First-principles data

compound  space group  system  theory  remark  result  experiment
CsScUS5  Cmcm  -  r2SCAN+rVV10  -  U spin moment magnitude (with SOC) 1.74 μB  -
Cu2AuAl  P4/mmm  -  DFT (r2SCAN)  -  density of electronic states at ε_F 0.28 per eV per atom  -
Y2ScPd9  P4/mmm  -  DFT (r2SCAN)  metallic, and in good metals electrons carry most of the heat  ratio of bulk to shear moduli (K/G) 2.48; speed of sound (longitudinal) 4.75 km/s; transverse sound velocity 2.43 km/s; average speed of sound 2.72 km/s; T_D 317 K; minimum phonon thermal conductivity 0.82 W m⁻¹ K⁻¹  -
Ba2Zn2B6O13  P-1  -  DFT (r2SCAN)  -  O 2p PDOS per atom integrated over occupied states 5.0; oxygen 2p band centre (filled states only, valence band top at zero) -3.04 eV  -
Cs3CdBr5  I4/mcm  zinc on the cadmium site, site fraction 1/4  hybrid DFT (HSE06)  -  substitution energy -0.31 eV  -
PdAl3  P21/m  Cd substituting for Al (3-fold site), 3.33% Cd  DFT (r2SCAN)  -  near-Fermi-level density of states (DOS, window half-width ≈ 0.4 eV) 0.257 states/eV per atom  -
TaNbNi6  Cmmm  -  PET-OMAD-S (machine-learned potential)  -  mean atomic volume 11.9 Å³/atom  -
CdAl4Sb4S  R3m  -  PET-OMat-S (machine-learned potential)  -  E_f -0.26 eV/atom  -
Mn2NiIn3  P4/mmm  +2% (110) biaxial strain  DFT (PBEsol)  -  magnetization M 1.03 μB/atom  -
Rb2Cd2PdBr8  C2/m  -  r2SCAN+rVV10  -  shortest Pd–Br bond length 2.45 Å; shortest Cd–Br bond length 2.57 Å; shortest Rb–Br bond length 3.36 Å  -
neodymium formate (Nd(HCO2)3)  R3m  -  DFT (r2SCAN)  -  bulk modulus B 84 GPa  -
m-zirconia  -  silicon on the zirconium site complexed with gallium on the zirconium site  DFT (r2SCAN)  a level of Ga_Zr–Si_Zr may be missing  (0/−) thermodynamic transition level above the valence band edge 0.42 eV  -
IrSI  Pmmn  -  r2SCAN+rVV10  -  Ir 5d PDOS per atom integrated over occupied states 7.7; iridium 5d band centre (filled states only, valence band top at zero) -3.49 eV; S 3p PDOS per atom integrated over occupied states 4.3; sulfur 3p band centre (filled states only, valence band top at zero) -5.51 eV; I 5p PDOS per atom integrated over occupied states 5.1; iodine 5p band centre (filled states only, valence band top at zero) -3.44 eV  -
MnFeSi2  P21  neutral hydrogen interstitial, 32-atom supercell, referenced to the pure elements  r2SCAN+rVV10  doubtful: it includes the strain energy of another functional's geometry  formation energy E_f 0.65 eV  -
Ba2AuN  R-3m  -  hybrid DFT (HSE06)  -  theoretical energy gap 1.09 eV  -
CaPbSe2  P4/mmm  -  r2SCAN+rVV10  -  E_f -1.49 eV/atom  -
Pd12Pt3Ag  P4/mmm  -  DFT (r2SCAN)  -  plasma frequency 4.95 eV; r.m.s. Fermi speed 3.27 ×10⁵ m/s; ρ·λ 8.75 ×10⁻¹⁶ Ω m²; ħω_p,min 4.39 eV; ħω_p (max) 5.21 eV; electrical resistivity times electron mean free path (ρ·λ) for transport along the best axis 7.82 ×10⁻¹⁶ Ω m²  -
Pd4ZnIn3  P4/mmm  -  DFT (r2SCAN)  -  avg. Bader charge (Pd) -0.59 e; avg. Bader charge (Zn) 0.46 e; avg. Bader charge (In) 0.63 e  -
Cu2BeSiTe4  I-42m  Si vacancy  r2SCAN+rVV10 with HSE06 band edges  -  number of unpaired electrons (q = -1) 1; number of unpaired electrons (q = -2) 0.00  -
La3Ni8Sn  R3m  -  DFT (r2SCAN)  -  bulk modulus B 114 GPa  -
monoclinic gallium(III) sulfide  -  -  vdW-DF3-opt2  -  lattice constant a 11.124 Å; b-axis lattice constant 6.403 Å; length of lattice vector c 7.061 Å; β 121.04 °  a = 11.117 Å (monoclinic ordered metal-deficient zinc blende, Cc setting, powder XRD, on the paper's own axes)
YCo5P3  Pnma  -  DFT (r2SCAN)  -  V_zz at the Y nucleus -1.73 ×10²¹ V/m²; EFG asymmetry (Y) 0.81  -
EuPtSi  P213  -  DFT (r2SCAN)  -  rigidity modulus 27.7 GPa; modulus of elasticity 75.6 GPa; Poisson's ratio ν 0.36; calculated density 9.42 g/cm^3; inverse volume compressibility 92.9 GPa; universal anisotropy 0.46  -
Nd12Re5C15  P-62m  -  DFT (r2SCAN)  -  elastic modulus c11 240 GPa; elastic modulus c12 82.9 GPa; elastic modulus c13 50.9 GPa; elastic modulus c33 242 GPa; elastic modulus c44 42.7 GPa  -
YFe2Ni  R-3m  -  DFT (r2SCAN)  -  V_zz at the Fe nucleus -5.70 ×10²¹ V/m²; EFG asymmetry (Fe) 0.38  -
zirconium tin carbide MAX phase(10-10) slab  P63/mmc  -  DFT (r2SCAN)  -  surface energy σ 1.58 J m⁻²  -
LiZnN(110)/GeS(100) interface  -  -  r2SCAN+rVV10 with HSE06 band edges  -  valence-band edge of the film above that of the substrate 0.22 eV; conduction-band edge of the film above that of the substrate 0.43 eV  -
TaMnPd6(001) slab  P4/mmm  -  DFT (r2SCAN)  -  surface energy σ 1.64 J m⁻²  -
Li4Cl3Br  Pm-3m  +2.4% biaxial (001) strain at constant perpendicular cell length  DFT (PBEsol)  without LO-TO splitting  ω_max(Γ) 305 cm-1  -
Ir3Pt  R-3m  -  vdW-DF3-opt2  -  E_f 0.02 eV/atom  -
RbAg4Br7  Immm  -  r2SCAN+rVV10  -  ε_2 at 3 eV excluding the intraband (Drude) term 0.17; ε_2 at 5 eV excluding the intraband (Drude) term 2.6  -
wurtzite aluminum nitride  -  +0.5% axial strain in the [0001] direction  MEAM (force field)  -  mean atomic volume 10.5 Å³/atom  unstrained AlN (P63mc): volume 10.43 Å³/atom (diffraction)